Computed values

Within PET-MAD-S 1.6 (machine-learned potential), NbCu in I41/amd is found to have a frequency of the lowest Γ-point optical mode (negative values denote imaginary frequencies) of 74.31 1/cm.

rocksalt SrO in Fm3̄m (at a pressure of 3 GPa) was studied in PET-OMAD-S (machine-learned potential), where its vL (polycrystal) equals 5.802 km/s, its aggregate shear-wave velocity VS equals 3.350 km/s and its Debye temperature from elastic constants equals 436.9 K. In the lab, SrO (Fm-3m) at ambient pressure shows a longitudinal speed of sound of 5.674 km/s (300 K, Hill average of single-crystal elastic constants). In the lab, SrO (rock salt, Fm-3m) at ambient pressure shows a transverse speed of sound of 3.43 km/s (single crystal, 300 K, Hill average from single-crystal constants, ultrasonic pulse) and a Debye temperature of 438.1 K (298 K, from elastic constants, Hill average of single-crystal elastic constants, ultrasonic pulse).

Within DFT-r2SCAN, trigonal RuCuNi in P3m1 is found to have a mean density of states in a window of roughly ±0.2 eV centred on EF of 1.072 states/eV per atom, a mean Fermi velocity ⟨vF⟩ of 3.269 10⁵ m/s, a G_VRH of 98.36 GPa, an aggregate Young's modulus Y (VRH) of 257.9 GPa, an elastic constant C11 of 400.9 GPa and an elastic constant C12 of 169.3 GPa.

trigonal V₆Mg₃C₂N₆ in P3̄1m was studied in DFT-r2SCAN, where its ρ equals 4.98 g cm⁻³, its signed distance to the hull of all other phases (positive above) equals 41 meV/atom, its cohesive energy Ec equals 5.55 eV per atom and its N(EF) equals 0.34 per eV per atom.

Within DFT-PBE, Heusler LuPd2In in Fm-3m is found to have a net magnetic moment μ of 0.00 μB per atom.

trigonal AlBaGeH in P3m1 (+1.6% axial strain in the [0001] direction) was studied in PBE0@PBE, where its calculated Eg (direct) equals 2.163 eV.

Within DFT-PBEsol, rocksalt CaSe (at a pressure of 3 GPa) is found to have a lattice parameter along the a axis of 5.762 Å, a ρ of 4.134 g cm⁻³, an average nearest-neighbor distance ⟨dNN⟩ of 2.881 Å, a d_min(Se–first shell) of 2.881 Å, a maximum distance from Se to its first-shell neighbors of 2.881 Å and a ΔV/V of -5.063 %. When CaSe (cubic, Fm-3m) at ambient pressure is measured, the density is 3.8 g/cm³ (298 K). When CaSe (rocksalt, Fm-3m) at ambient pressure is measured, a = 5.91 Å.

A (210) slab of orthorhombic Hg₂Mg in Pnma was studied in PET-MAD, on a structure that it relaxed and DFT didn't, where its ΔE_ads of Cl* (MLFF energy, MLFF-optimised geometry) equals -1.76 eV.

Within PET-OMat-S (machine-learned potential), Sb2Al2P3As in P3m1 is found to have an E_form of -0.07 eV per atom.

Within AM05, the (10-10) surface of Mg2Cu3Si in P63/mmc (12.9 Å film) (remark: doubtful: it includes the strain energy of another functional's geometry) is found to have a surface formation energy of 1.62 J/m².

Within DFT-PBEsol, TiN (at a pressure of 10 GPa) (remark: without LO-TO splitting) is found to have a highest-frequency Γ mode without LO–TO splitting of 571 1/cm.

Within DFT-r2SCAN, rhombohedral CsScC₂O₆ in R3̄m is found to have a ρ of 3.39 g cm⁻³ and a cohesive energy Ec of 5.96 eV per atom.

A (001) slab of monoclinic NbLiO₃ in C2/c (t_film = 9.8 Å) was studied in DFT-PBEsol, where its surface formation energy equals 2.27 J/m².

Within WC, Cl substituting for Se in Cu3Se2 in Cm (1 in 12) (remark: doubtful) is found to have a mean density of states in a window of roughly ±0.4 eV centred on EF of 0.511 states/eV per atom.

rutile-type OsO₂ was studied in DFT-PBEsol, where its V/N equals 10.6 Å^3/atom. Experimentally, it has a volume of 10.75 Å³/atom (diffraction).

MgAuIn in P-62m was studied in r2SCAN, for the best-conducting or the mean polarisation, where its lowest plasmon energy ħω_p (highest-conductivity or averaged polarization) equals 10.32 eV.

monoclinic K₂ClF₆H in C2/m was studied in DFT-HSE06, where its V/N equals 15.8 Å^3/atom.

Within PET-OMat-S (machine-learned potential), YNiIr in Imma (1 + 1 superlattice) is found to have an E_form of -0.67 eV per atom.

Within DFT-r2SCAN, tetragonal Zr₂SrBaO₃N₂ in P4mm is found to have a net magnetic moment μ of 0.00 μB per atom.

Within DFT-r2SCAN, cubic Li₃As in Fm3̄m is found to have an E_form of -0.79 eV per atom. When Li3As (P63/mmc) is measured, the formation enthalpy is -340 kJ/mol.

YPtSi in Pnma was studied in DFT-r2SCAN, where its r.m.s. velocity on the Fermi surface equals 5.36 10⁵ m/s.

ZnSc2S4 in Fd-3m was studied in DFT-HSE06, where its calculated bandgap energy equals 1.54 eV. When it is measured, the band gap is 2.1 eV (powder, 300 K, optical).

Within r2SCAN with independent particles and HSE06's gap, at 589 nm, monoclinic MoCaBa₃O₇ in P2₁ is found to have an optical birefringence at λ = 589 nm (provided ħω is below the direct bandgap) of 0.026 and a refractive index n at 589 nm (below the direct band gap) of 2.15.

Within DFT-r2SCAN, 8H-ZnS in P63mc is found to have an effective mass of electrons of 0.21 m_e. Experimentally, ZnS (hexagonal (C6v)) has an electron mass of 0.28 m_e (single crystal).

Within DFT-r2SCAN, orthorhombic BeSiO₃ in Pbcm is found to have a calculated Eg^dir of 6.59 eV.

tetragonal ReCr₅Si₂ in P4̄m2 was studied in DFT-r2SCAN, where its B0 equals 179 GPa.

Within PET-OMAD-S (machine-learned potential), hexagonal YCaGeH in P6̄m2 is found to have a B0 of 55 GPa.

monoclinic FeAlP₂O₈ in C2 was studied in r2SCAN+U, where its E_form equals -2.56 eV per atom.

tetragonal TaTiB₂ in P4/mmm was studied in DFT-PBEsol, where its frequency of the lowest Γ-point optical mode (negative values denote imaginary frequencies) equals 201.2 1/cm, its basal-plane ρe-ph at 300 K equals 6.275 μΩ cm, its phonon contribution to the c-axis resistivity at 300 K equals 6.129 μΩ cm, its EPC constant λ equals 0.275 and its electron mean free path λ (300 K) equals 15.86 nm.

hexagonal Ga₂La in P6/mmm was studied in DFT-PBEsol, where its mean density of states in a window of roughly ±0.2 eV centred on EF equals 0.550 states/eV per atom, its mean Fermi velocity ⟨vF⟩ equals 4.581 10⁵ m/s, its G_VRH equals 56.61 GPa, its aggregate Young's modulus Y (VRH) equals 135.3 GPa, its elastic constant C11 equals 165.5 GPa and its elastic constant C12 equals 41.34 GPa.

AlSb in F-43m (at 4 GPa) was studied in DFT-HSE06, where its calculated bandgap energy equals 1.59 eV. In the lab, AlSb (zincblende, F-43m) at ambient pressure shows a band gap of 1.58 eV (300 K).

hexagonal Cu₆RhAl in P6̄m2 was studied in DFT-PBEsol, where its E_form equals -0.09 eV per atom.